Simulation summary

* La2Cu2O5 (Pbam): DFT (r2SCAN) nearest-neighbour bond length d(Cu–O) 1.90 Å, nearest-neighbour bond length d(La–O) 2.44 Å
* Sr4Sn2Bi5 (P2/m): r2SCAN+SOC volume per atom 35.1 Å³/atom
* monoclinic lithium orthoniobate (Li₃NbO₄) (P2/c): DFT (r2SCAN) frequency of the strongest IR mode 228 cm^-1, IR intensity of the most intense mode 1242 km/mol, total IR intensity 6833 km/mol, max. polar LO freq. 830 cm^-1
* monoclinic Au₅Sb (C2/m), Sb-121 Moessbauer spectrometry: DFT (r2SCAN) isomer shift (IS) at the Sb site relative to InSb -3.94 mm/s, Sb Mössbauer quadrupole coupling constant e²qQ -2.13 mm/s, electric field gradient (EFG) Vzz at antimony nuclei 4.86 ×10²¹ V/m², EFG asymmetry parameter η at the Sb site 0.22
* monoclinic Au₆AgIn₃ (P2₁/m), neutral Ag-on-In antisite defect (next to 7 Au and 1 In), 40-atom cell: DFT-PBEsol average outward displacement of the defect's nearest neighbors -0.043 Å, maximum host-atom displacement Δr_max 0.167 Å
* monoclinic SrCl₂·2H₂O (C2/c): r2SCAN+rVV10 rms displacement u_rms of Sr along [100] at T = 298 K 0.199 Å, rms displacement of Sr along the b axis at 298 K 0.111 Å, u_rms of Sr along c at 298 K 0.110 Å, rms displacement u_rms of O along [100] at T = 298 K 0.161 Å, rms displacement of O along the b axis at 298 K 0.132 Å, u_rms of O along c at 298 K 0.154 Å
* trigonal Eu₄P₂I₃ (P3̄m1): r2SCAN+rVV10 net magnetic moment μ 3.00 μB per atom
* Sr4AlNbO8 (P21/c), Al vacancy: r2SCAN with HSE06 band edges (remark: further charges may be stable) trap level Et − Ev (+1/0) 1.53 eV, trap depth Ec − Et (+1/0) 3.07 eV, trap level Et − Ev (0/-1) 1.84 eV, trap depth Ec − Et (0/-1) 2.76 eV, trap level Et − Ev (-1/-3) 2.01 eV, trap depth Ec − Et (-1/-3) 2.59 eV
* NaBaMoN3 (C2/c): r2SCAN shifted to the HSE06 gap long-wavelength refractive index 2.66, high-frequency dielectric constant ε∞ 7.09, n(589 nm) 3.40, Δn(λ → ∞) 0.479, 589 nm birefringence 1.383, direct absorption onset at α = 1 μm⁻¹ 2.07 eV
* orthorhombic Li₂SiTe₃ (Cmc2₁): r2SCAN+rVV10 calculated smallest direct gap 1.81 eV, calculated Eg (with SOC) 1.39 eV
* monoclinic NaNCO (Cm): LDA+U (remark: doubtful) hole eff. mass (directional harmonic avg.) 2.518 mₑ
* SrMgAg4Zn2 (R-3m): DFT (r2SCAN) imaginary part of the dielectric constant due to interband transitions at 3 eV 9.3, imaginary part of the dielectric constant due to interband transitions at 5 eV 3.0
* monoclinic Ni₅Ge₃ (C2/c): DFT (r2SCAN) G 64.8 GPa, Young's modulus 173 GPa, negative ratio of transverse to axial strain 0.34, crystallographic density Dx 8.77 g/cm3, bulk modulus 177 GPa
* monoclinic Ni₃Pd₄ (C2/m): hybrid DFT (HSE06) calculated Eg 0.00 eV
* cubic AgMnCr₄S₈ (F4̄3m): DFT (r2SCAN) bulk elastic modulus 89 GPa
* rhombohedral CuGePO (R3m): DFT-PBEsol bulk elastic modulus 90 GPa
* HfCdGa2 (P4/mmm): hybrid DFT (HSE06) lowest optical phonon frequency at Γ (imaginary shown as negative) 102.4 cm^-1
* trigonal ScTa₂S₆ (P3̄1m): G₀W₀@r2SCAN G0W0 quasiparticle lifetime of electrons 2 eV above the Fermi level 1.3 fs, G₀W₀ IMFP for 2 eV electrons 0.3 nm, G₀W₀ IMFP for 5 eV electrons 0.5 nm, G0W0 quasiparticle lifetime of holes 2 eV below the Fermi level 5.8 fs, inelastic scattering length of holes at 2 eV in the G0W0 approximation 1.9 nm
* amorphous Hf57Zr23Ta15Si5 oxide: r2SCAN with HSE06's shift (remark: a learned potential made the glass) calculated optical band gap (Tauc) 4.995 eV, n at 633 nm 2.115
* hexagonal FeNi₃ (P6₃/mmc), (101̄1) slab, FeNi termination above 2 Ni: DFT (r2SCAN) displacement of surface iron atoms away from the middle of the slab -0.14 Å, displacement of surface nickel atoms away from the middle of the slab -0.16 Å
* Mg₀.₈₈₆Zn₀.₁₁₄Te (P6₃mc), disordered solid solution: hybrid DFT (HSE06) calculated Eg 3.17 eV
* double perovskite Ba2NiMoO6 (Fm-3m): r2SCAN+U largest local moment 1.72 μ_B, magnetization 0.00 T, magnetic energy difference ΔE = E_other − EFM (lowest-energy other order) -14.3 meV per magnetic atom [experimental value: ordered moment = 2.04 μB (for Ni, neutron powder diffraction)]
* MoAgNi2 (I4/mmm): PET-OMat-S (machine-learned potential) C44 94.70 GPa, VRH Poisson's ratio 0.399
* cubic IrBi₃ (Im3̄), gap: HSE06: an index that was given by hand (remark: with an index that was given by hand) reticle-induced offset in best focus between two pitches 15.6 nm, thickness needed to block 193 nm light to OD 3 64 nm, dense-line contrast of the mask 93.5 %, index of refraction of the film at 193 nm 0.84, thin-film extinction coefficient (k) at λ = 193 nm 1.79
* hexagonal V₄GaC₂As (P6̄m2): DFT (r2SCAN) G 128 GPa, Young's modulus 315 GPa, negative ratio of transverse to axial strain 0.23, crystallographic density Dx 6.55 g/cm3, bulk modulus 196 GPa, elastic anisotropy (universal index) 0.30
* hexagonal Zr₃CuAl₃Ge₂ (P6̄2m): DFT (r2SCAN) solar-weighted absorptance of an optically thick sample 45 %, fraction of daylight transmitted by a 10-nm-thick film 17 %, hyperbolic bandwidth 0.00 eV, average interband ε₂ between 800 and 2500 nm 38
* orthorhombic Pd₈GaSn₂ (Immm): DFT (r2SCAN) L* 82, CIELAB a* 0.00, b* value 4, colour coordinate C* (CIELAB) 4
* CaSn (Cmcm): DFT-PBEsol volume per atom 29.4 Å³/atom
* monoclinic Ti₄Mo₂In₃C₃ (C2/c): DFT (r2SCAN) formation energy from the elements -0.59 eV per atom
* tetragonal TiFe₄Si₃ (P4/mmm), at 600 K: DFT (r2SCAN) cubic anharmonic force as a percentage of the harmonic force at classical thermal displacements 14, percentage of the inverse lifetime of heat-carrying phonons due to four-phonon collisions 15, percentage of lattice thermal conductivity from wave-like tunnelling 2
* triclinic Fe(C₄H₄N₈)(SCN)₂·2H₂O (P1̄), n-type conduction: HSE06 with spin–orbit coupling (remark: The electrons are so heavy that they may hop rather than move in bands, which the calculation assumes) (PF/τ)_max (300 K) 4.1 ×10¹⁰ W/(m K² s), (PF/τ)_max (600 K) 3.0 ×10¹⁰ W/(m K² s), (PF/τ)_max (900 K) 2.2 ×10¹⁰ W/(m K² s)
* tetragonal La₂O (P4/mmm): rev-vdW-DF2 crystallographic density Dx 7.20 g/cm3, formation energy with respect to competing phases 31 meV per atom, DOS at EF 1.04 per eV per atom